crystal, symmetry, system, method, result, experimental value
Y₄Cu₂ZnAl, #166, -, r2SCAN meta-GGA, CIELAB lightness L* 73; CIELAB a* 1; color parameter b* 4; C* (CIELAB color) 4, -
(112̄0)-oriented LiNbO3-type nickel titanate surface, -, "top layer O, then O and O", r2SCAN+U, surface energy γ 1.64 J m-2, -
YP₂, #191, -, DFT (PBEsol), crystal density 4.613 g cm⁻³; mean nearest-neighbour (NN) spacing 2.591 Å; length of lattice vector a 4.125 Å; unit-cell parameter c 3.685 Å; avg. NN distance at the P site (3 neighbors) 2.382 Å, -
Mg(OH)₂/BiTeI vdW heterojunction, -, -, HSE06 with r2SCAN's spin-orbit shift, computed bandgap of BiTeI 1.17 eV; computed bandgap of Mg(OH)₂ 4.69 eV, -
Tl₂PbZrS₄, #15, -, r2SCAN+rVV10, rms vibrational amplitude of thallium along a single axis at T = 298 K 0.152 Å; rms vibrational amplitude of lead along a single axis at T = 298 K 0.124 Å; rms vibrational amplitude of zirconium along a single axis at T = 298 K 0.098 Å; rms vibrational amplitude of sulfur along a single axis at T = 298 K 0.109 Å, -
SrNb(BO₃)₂, #2, -, r2SCAN meta-GGA, computed band gap 0.56 eV, -
PbFCl-type lanthanum fluorosulfide, -, -, r2SCAN + spin-orbit coupling, intrinsic σ/τ along the a axis at 900 K 9.1e-05 ×10¹⁸ per Ω m s; undoped electrical conductivity over relaxation time along the c axis at 900 K 4.2e-05 ×10¹⁸ per Ω m s, -
HgTe, Pnma, -, r2SCAN+rVV10, nearest-neighbour Hg–Te distance 2.76 Å, -
BaLa2SnO6, R-3, -, WC, volume 17.0 Å³/atom, -
Ba2NiGe2P5, P-1, -, r2SCAN meta-GGA, formation energy from the elements -0.65 eV/atom, -
Th(SO4)(TeO3), P21/c, -, r2SCAN meta-GGA, volume 14.6 Å³/atom, "volume 13.85 Å³/atom (100 K, diffraction)"
C₁₁H₁₁FN₂OS, #2, -, r2SCAN+rVV10, magnitude of e²qQ/h at the S site 35.8 MHz; highest-frequency S NQR line 19.2 MHz; F-site Vzz 27.2 ×10²¹ V/m²; EFG asymmetry (F) 0.15, -
CaAlGe, #187, -, r2SCAN meta-GGA, wavelength of the reflectance dip 430 nm; dip reflectance 42 %, -
PtC6N4H12Cl2, P-1, -, r2SCAN+rVV10 shifted to the HSE06 gap, photon energy hν at the 1 per micron onset of direct absorption 4.52 eV; computed energy difference ΔE (absorption onset minus band gap) 0.15 eV; photon energy hν at the 10 per micron onset of direct absorption 5.28 eV; α at 589 nm (direct transitions only) 0.00 per μm; ideal solar cell efficiency for a 0.5 μm thick absorber with direct absorption only 0.0 %, -
Na₂NiCoF₈, #65, -, r2SCAN+U shifted to the HSE06 gap, photon energy hν at the 1 per micron onset of direct absorption 3.70 eV; computed energy difference ΔE (absorption onset minus band gap) 0.14 eV; photon energy hν at the 10 per micron onset of direct absorption 4.28 eV; α at 589 nm (direct transitions only) 0.00 per μm; ideal solar cell efficiency for a 0.5 μm thick absorber with direct absorption only 0.4 %, -
RbAgF₆, #166, -, DFT-LDA, hole effective mass (harmonic mean over directions) 4.091 m_0, -